Calculated properties

formula; space group; theory; bulk modulus K [GPa]; observed
Cu2SiSe3; Cmc2_1; r2SCAN; 72; -
Pt2Ni3Fe2; C2/m; r2SCAN; 212; -
cubic Cr3B7O13Cl boracite; -; r2SCAN+U; 171; -
L1₂-ordered AgPt3; -; r2SCAN; 222; -
FeMnAs4; P2/m; r2SCAN; 101; -
Cu2Rh4Sc2B; I4/mmm; PBEsol; 191; -
ordered Cd0.25Hg0.25Zn0.5Se; R3m; SOGGA; 58; -
PbZrSr2O6; P2_1/c; SevenNet-0 (machine-learned potential); 125; -
CdZnSi2As4; I-4; r2SCAN; 72; -
ErNiSi3; Cmmm; r2SCAN; 132; -
Cu3O2(PO4); Cmc21; r2SCAN; 56; -
Ca2N; R-3m; LDA; 39; bulk modulus 45 GPa (synchrotron powder XRD in a diamond-anvil cell at room temperature)